Task: estimate the r2SCAN+rVV10 with HSE06 band edges result for a vacant palladium site (Va_Pd) in Ta2PdS6 (No. 12) (in the growth that favours it most) (remark: further charges may be stable).
Answer: E_form at the VBM (q = +2) 1.11 eV, E_form at the VBM (q = +1) 1.35 eV, E_form at the VBM (q = 0) 1.31 eV and E_form at the VBM (q = -2) 1.90 eV

Task: estimate the r2SCAN+U+rVV10 shifted to the HSE06 gap result for GeV2I6 (C2/m).
Answer: refractive index at 589 nm in a direction 32° from the a axis 2.47, refractive index (589 nm, 48° from c) 2.60 and refractive index nb at 589 nm 2.61

Task: estimate the r2SCAN+rVV10 result for (SeBr3)(IBr2) (No. 2).
Answer: E_hull 29 meV atom⁻¹, cohesive energy of the solid 1.75 eV atom⁻¹, theoretical density 4.11 g/cm3 and formation energy per atom including spin-orbit coupling -0.102 eV atom⁻¹

Q: What does r2SCAN give for the (100) surface plane of La5Cu5O13 (No. 83) (top layer a half-occupied layer of La, then CuO)?
A: The work function Φ is 3.88 eV.

Task: estimate the r2SCAN result for BaCu2BS4 (No. 121).
Answer: bulk modulus B 74 GPa

Q: What does r2SCAN+rVV10 give for C4H6N4O3S2 (No. 2)?
A: The conduction-band effective mass is 3.40 m_0.

Task: estimate the r2SCAN+SOC result for holes in SrWON2 (No. 1) (remark: The undoped crystal's own electrons and holes change the coefficient by 10 μV/K or more up to 10¹⁹ per cm³ at 900 K, and the second set's often at heavier doping and lower temperature too. Those values hang on the gap, and on giving electrons and holes the same relaxation time. r2SCAN usually makes a gap too narrow. HSE06 gives these bands a gap of 1.41 eV).
Answer: maximum S²σ/τ at 300 K 14 ×10¹⁰ W/(m K² s), maximum S²σ/τ at 600 K 26 ×10¹⁰ W/(m K² s) and maximum S²σ/τ at 900 K 37 ×10¹⁰ W/(m K² s)

Task: estimate the MEAM (force field) result for B2 NiMn (-2% uniaxial strain along [001]).
Answer: V/N 11.7 Å3/atom
Experiment gives unstrained NiMn (Pm-3m) a volume of 13.23 Å³/atom (diffraction).

Task: estimate the r2SCAN+rVV10 result for amorphous As33Te67 (remark: a learned potential made the glass; this method failed its lab check; its conductivities tend to be low).
Answer: AF thermal conductivity at 100 K 0.130 W/(m·K), AF thermal conductivity at 150 K 0.134 W/(m·K), AF thermal conductivity at 200 K 0.136 W/(m·K), AF thermal conductivity at 250 K 0.137 W/(m·K), AF thermal conductivity at 400 K 0.138 W/(m·K) and AF thermal conductivity at 500 K 0.138 W/(m·K)

Q: What does r2SCAN give for Nb4SnC2S (P-6m2)?
A: The magnitude of CQ(S) is 5.12 MHz and the highest NQR transition frequency for S is 2.56 MHz.

Q: What does r2SCAN with HSE06 band edges give for HfSi on Si(110), with segregated Sb (remark: this method failed its lab check)?
A: The n-type Schottky barrier is 0.23 eV and the p-type Schottky barrier is 0.89 eV.

Task: estimate the r2SCAN result for SrIrPtGa2 (No. 129).
Answer: occupation n_4p per Ga atom 2.2 and centroid of the occupied Ga 4p PDOS (EF = 0) -3.30 eV

Q: What does r2SCAN give for Sc3Zr5N8 (No. 166)?
A: The electron–phonon coupling constant λ is 0.61, the share of the total EPC constant due to the three lowest-frequency phonon branches is 9 %, the SC transition temperature (Tc) is 6.3 K, the superconducting Tc from anisotropic theory is 6.7 K, the critical temperature Tc estimated with McMillan's equation is 7.0 K and the critical temperature Tc estimated with the Allen–Dynes equation is 7.2 K.

Task: estimate the HSE06 result for Ba2SiTe4 (No. 11).
Answer: calculated band gap Eg 1.84 eV

Q: What does r2SCAN give for BaCaAg2In2 (No. 164)?
A: The occupation n_5p per In atom is 2.9 and the centroid of the occupied In 5p PDOS (EF = 0) is -1.56 eV.

Q: What does r2SCAN+rVV10 shifted to the HSE06 gap give for C17H13BF2N2O (No. 2)?
A: The calculated absorption onset relative to the band gap is 0.03 eV, the direct absorption edge (α = 10 μm⁻¹) is 2.51 eV, the α_direct at λ = 589 nm is 0.00 per μm and the ideal solar cell efficiency for a 0.5 μm thick absorber with direct absorption only is 12.1 %.

Q: What does r2SCAN give for Cs4SrNp3O12 (No. 229)?
A: The net spin moment is 0.00 μB/atom.

Task: estimate the r2SCAN+rVV10 with HSE06 band edges result for magnesium on the indium site (Mg_In) in Ba2BiInSe5 (No. 36) (remark: further charges may be stable).
Answer: transition level (+/−) above Ev 0.24 eV and transition level (+/−) below Ec 1.54 eV

Task: estimate the r2SCAN result for Cu2Al3 (No. 164).
Answer: ε′(633 nm) 0.59 and imaginary part of the relative permittivity at 633 nm 26

Task: estimate the r2SCAN result for WTe3O12 (No. 3).
Answer: bulk modulus B 83 GPa

Task: estimate the r2SCAN result for Ca4Y3ScSe8 (No. 166).
Answer: plasma energy 3.95 eV, √⟨v_F²⟩ 6.05 ×10⁵ m/s, resistivity–mean free path product (ρλ) 20.0 ×10⁻¹⁶ Ω m², lowest free-carrier plasma energy 3.16 eV, plasma frequency along the direction where it is highest 4.29 eV and resistivity–mean free path product along the best axis 17.3 ×10⁻¹⁶ Ω m²

Q: What does r2SCAN give for Nb3Mn8Ir (No. 156)?
A: The calculated band gap Eg is 0.00 eV.

Q: What does PBEsol give for SrPdAu4 (No. 187)?
A: The bulk modulus B is 119 GPa.

Q: What does r2SCAN give for Rb5Ge2O6 (No. 15)?
A: The V/N is 22.8 Å3/atom.